LDA (VWN) gives MoPd4 (No. 87) (biaxially strained by +3% in the (001) plane, cell otherwise fixed) an average DOS within approximately ±0.2 eV of the Fermi level of 0.872 states/eV per atom.

r2SCAN predicts that V5Mn3 (No. 123) has an average DOS within approximately ±0.2 eV of the Fermi level of 0.385 states/eV per atom.

LDA gives BaNiPb2 (No. 63) an average DOS within approximately ±0.2 eV of the Fermi level of 0.648 states/eV per atom.

HSE06 gives V4Cr5(100) (No. 139) (film thickness 8.6 Å) an average DOS within approximately ±0.2 eV of the Fermi level of 0.671 states/eV per atom.

SCAN+rVV10 gives Ba2ZnSn (No. 44) (remark: doubtful) an average DOS within approximately ±0.2 eV of the Fermi level of 0.748 states/eV per atom.

HSE06 gives Sc2AgC (No. 166) an average DOS within approximately ±0.2 eV of the Fermi level of 0.858 states/eV per atom and an average v_F of 2.988 10⁵ m/s.

TPSS predicts that NbVN2 (No. 25) (+1.5% [010] uniaxial strain, lateral dimensions fixed) has an average DOS within approximately ±0.2 eV of the Fermi level of 0.128 states/eV per atom.

HSE06 predicts that Ti3TaCN3 (No. 123) has an average DOS within approximately ±0.2 eV of the Fermi level of 0.275 states/eV per atom.

HSE06 predicts that Sn3Zn2Te5 (R-3m) (at 6 GPa) has an average DOS within approximately ±0.2 eV of the Fermi level of 0.135 states/eV per atom.

r2SCAN gives Co4PtNi5 (No. 12) an average DOS within approximately ±0.2 eV of the Fermi level of 0.851 states/eV per atom, a spin polarization near the Fermi level of -68.69 % and a maximum site-projected spin moment of 1.969 μ_B.

BEEF-vdW gives TaWS2Te2 (No. 156) an average DOS within approximately ±0.2 eV of the Fermi level of 0.564 states/eV per atom.

HSEsol gives Y5GeTe4(001) (No. 87) (film thickness 6.0 Å) an average DOS within approximately ±0.2 eV of the Fermi level of 0.431 states/eV per atom.

MS1 gives TaZr3CN3 (No. 25) (remark: doubtful: the k-mesh, or the interpolation on it, may be too coarse) an average DOS within approximately ±0.2 eV of the Fermi level of 0.319 states/eV per atom.

optB88-vdW gives the (11-20) surface of Ni2CuAl4 (R-3m) (8.1 Å film) an average DOS within approximately ±0.2 eV of the Fermi level of 0.454 states/eV per atom.

r2SCAN predicts that TiNb2Cd (No. 131) has an average DOS within approximately ±0.2 eV of the Fermi level of 1.271 states/eV per atom.

GAM gives Sc5Co (No. 12) (biaxially strained by +1% in the (001) plane, cell otherwise fixed) an average DOS within approximately ±0.2 eV of the Fermi level of 1.360 states/eV per atom.

HSE06 predicts that Ga5PN3Sb (No. 160) has an average DOS within approximately ±0.2 eV of the Fermi level of 0.119 states/eV per atom.

LDA predicts that Sc2CoGaGe (No. 12) (cell parameters taken from Sc2CoSiGe) has an average DOS within approximately ±0.2 eV of the Fermi level of 0.699 states/eV per atom.

optB88-vdW predicts that IrCuGaAl (No. 67) has an average DOS within approximately ±0.2 eV of the Fermi level of 0.094 states/eV per atom.

PBEsol predicts that LuYTl6 (No. 123) ([100]–[001] shear strain: +1.5%) has an average DOS within approximately ±0.2 eV of the Fermi level of 0.432 states/eV per atom, an E_strained − E_unstrained of 0.518 meV per atom and a shearing stress (τ) of 0.445 GPa.

rSCAN predicts that Rh5Ge (No. 12) (pressure: 3 GPa) has an average DOS within approximately ±0.2 eV of the Fermi level of 1.109 states/eV per atom.

r2SCAN gives La3C (R-3m) an average DOS within approximately ±0.2 eV of the Fermi level of 1.145 states/eV per atom, an average v_F of 2.700 10⁵ m/s, a Drude plasma energy ħω_p averaged over directions of 3.298 eV, an ab-plane unscreened plasma frequency of 3.606 eV, an intraband plasma frequency ω_p (E ∥ c) of 2.574 eV and a direction-averaged ρλ of 16.71 10⁻¹⁶ Ω m².

SCAN+rVV10 gives a sheet of Hf2TaS4Se2 (C2/m) (2 layers) an average DOS within approximately ±0.2 eV of the Fermi level of 0.330 states/eV per atom.

WC predicts that CaCoNiGe2 (P42/mmc) has an average DOS within approximately ±0.2 eV of the Fermi level of 0.668 states/eV per atom, a spin polarization near the Fermi level of -3.31 % and a maximum site-projected spin moment of 0.570 μ_B.

When unstrained SrFeO3 (perovskite, Pm-3m) is measured, the ordered moment is 2.7 μB (for Fe, 77 K, helical spin structure). r2SCAN predicts that cubic SrFeO3 (+2% biaxial strain parallel to (001)) has an average DOS within approximately ±0.2 eV of the Fermi level of 0.152 states/eV per atom, a spin polarization near the Fermi level of 30.27 %, a maximum site-projected spin moment of 3.410 μ_B, an E_strained − E_unstrained of 7.412 meV per atom and an average of the two in-plane principal stresses (tension taken as positive) of 5.438 GPa.

r2SCAN predicts that CaAuInGa(110) (No. 36) (film thickness 12.5 Å) has an average DOS within approximately ±0.2 eV of the Fermi level of 0.366 states/eV per atom.

PBEsol+SOC gives YCd2Al2 (No. 139) an average DOS within approximately ±0.2 eV of the Fermi level of 0.243 states/eV per atom.

r2SCAN predicts that Ti2TlN (No. 160) has an average DOS within approximately ±0.2 eV of the Fermi level of 0.588 states/eV per atom and an average v_F of 2.696 10⁵ m/s.

In the lab, unstrained CrPt3 (Pm-3m) shows an ordered moment of 2.88 μB (for Cr, polarized neutron diffraction). r2SCAN+SOC gives L12 CrPt3 (No. 221) (+0.75% biaxial strain parallel to (110)) an average DOS within approximately ±0.2 eV of the Fermi level of 1.216 states/eV per atom, a maximum site-projected spin moment of 3.235 μ_B and a maximum on-site orbital magnetic moment (absolute value) of 0.152 μ_B.

r2SCAN gives SrCd2SnSi (No. 107) (remark: doubtful) an average DOS within approximately ±0.2 eV of the Fermi level of 0.251 states/eV per atom.

mBEEF predicts that CaLa2Zn6 (No. 191) (+1.5% [0001] uniaxial strain, lateral dimensions fixed) has an average DOS within approximately ±0.2 eV of the Fermi level of 0.777 states/eV per atom.

PBEsol gives IrNi5 (No. 189) an average DOS within approximately ±0.2 eV of the Fermi level of 1.592 states/eV per atom, a spin polarization near the Fermi level of -53.71 % and a maximum site-projected spin moment of 0.722 μ_B.